Calculated properties

MgTiCu4 in F-43m; DFT-PBEsol; ΔEf -0.1 eV/atom
C4H6FKN2O6S in P-1; r2SCAN+rVV10; volume 10 Å³ per atom; vs measured: volume 10.62 Å³/atom (diffraction)
shandite Co3In2S2; DFT (r2SCAN); solar absorptance of an opaque sample 53 %; daylight transmission at 10 nm thickness 32 %; ⟨ε2^inter⟩ (800–2500 nm) 22
BaSrCuSi3 in Fmmm; DFT (r2SCAN); imaginary part of the interband dielectric function at 3 eV 14; imaginary part of the interband dielectric function at 5 eV 7.3
BaMg2O3 in Cmc21; hybrid DFT (HSE06); Nv*K* (electrons, HSE06) 1; effective mass m* of electrons along the axis of smallest mass from the HSE06 hybrid functional 0.37 m₀; largest principal electron effective mass (HSE06) 0.41 m₀; smallest HSE06 direct gap between the first and second conduction bands near the band edge 0.47 eV; assured Fermi surface complexity factor for electrons from HSE06 1; assured m*_DOS,e (HSE06) 0.38 m₀
Co6Cu3AlIn2 in C2/m; DFT-PBEsol (remark: without LO-TO splitting); top zone-centre optical mode 365 cm-1
boron monoselenide (BSe) in Fmm2; r2SCAN+rVV10; electron affinity EEA of the free-standing monolayer 2.92 eV; monolayer thickness between outermost atomic centers 3.58 Å; layer-to-layer distance in the crystal 7.26 Å; distance of closest approach between atoms of different layers 4.02 Å
Mo(110) on MoN(10−10) (δ-MoN structure); r2SCAN+rVV10; ideal work of separation (W_sep) 4.04 J m⁻²; min(W_sep, 2γ_metal) 4.04 J m⁻²; contact angle 78.6 deg; film–substrate separation 1.62 Å
glassy aluminum sodium oxide (Al0.66Na0.34O1.16); DFT (r2SCAN) (remark: a learned potential made the glass); static dielectric constant 7.250
La2Ag2O5 in C2/m, biaxially strained by -4.5% in the (100) plane; SevenNet-l3i5 (machine-learned potential); lowest q = 0 optical phonon frequency ν_opt (minus sign if imaginary) 63.56 cm-1
Sc2V3Ge4 in P21/c; DFT (r2SCAN); magnetic moment per atom 0.0 μ_B/atom
MgAg2Au in P4/mmm; DFT (r2SCAN); ΔEf -0.3 eV/atom
glassy Nb2O5, Ag at an interstitial site, mean value for the sites sampled; DFT (r2SCAN) (remark: the same calculation in HSE06 failed its lab check; a learned potential made the glass); (3+/2+) charge transition level above the VBM 0.80 eV; (2+/+) charge transition level above the VBM 0.62 eV; (+/0) charge transition level above the VBM 3.13 eV; (3+/+) charge transition level above the VBM 0.71 eV
SrCaZnP2 in Cmc21, Li dopant on a Ca site; r2SCAN with HSE06 band edges; (0/-) charge transition level above the VBM 0.02 eV; (0/-) charge transition level below the CBM 0.98 eV
K3SbS4 in I-43m; r2SCAN+rVV10 and r2SCAN; hole Fröhlich parameter αh 4.17; hole polaron binding energy 103 meV; polaron-renormalised hole mass 5.0 m₀; mean energy of the longitudinal polar phonons 23 meV
beta-beryllium oxide, biaxially strained by -1.2% in the (001) plane; PET-OMat-S+D3(BJ) (machine-learned potential); strain energy Es 2.619 meV atom⁻¹; average in-plane stress (tensile positive) -4.888 GPa
holmium niobate (HoNbO4) in C2/c, 600 K; DFT (r2SCAN); single-grain lattice thermal conductivity κl (a axis, 100 nm grain) 2.6 W/mK; b-axis lattice thermal conductivity of a single 100 nm grain 2.1 W/mK; lattice thermal conductivity along the c axis within a single 100 nm grain 2.6 W/mK
CrFeCoPb in F-43m, lattice fixed to that of CrFeCoGe; DFT (r2SCAN) (remark: without LO-TO splitting); top zone-centre optical mode 317 cm-1
Na3CdRh8O16 in Pm; DFT (r2SCAN); ΔEf -1.2 eV/atom
Ba3PtSe2 in Immm; hybrid DFT (HSE06); theoretical bandgap 2.6 eV
Ne in Im-3m; DFT (LDA); volume 14 Å³ per atom
Co8P8Te5Se3 in P1, -2% biaxial strain in the (001) plane; DFT (r2SCAN); effective mass of electrons 1.33 m₀
Mg3Nb6O11(0001)/AlN(10-10) heterojunction; r2SCAN+rVV10 with HSE06 band edges; valence band offset Ev(Mg3Nb6O11) − Ev(AlN) 1.23 eV; conduction band offset Ec(Mg3Nb6O11) − Ec(AlN) -3.23 eV
PbO(100) grown on GeS(100); r2SCAN+rVV10; separation work 0.34 J m⁻²; smallest cross-interface atomic separation 3.69 Å; interface dipole (ID) -0.19 eV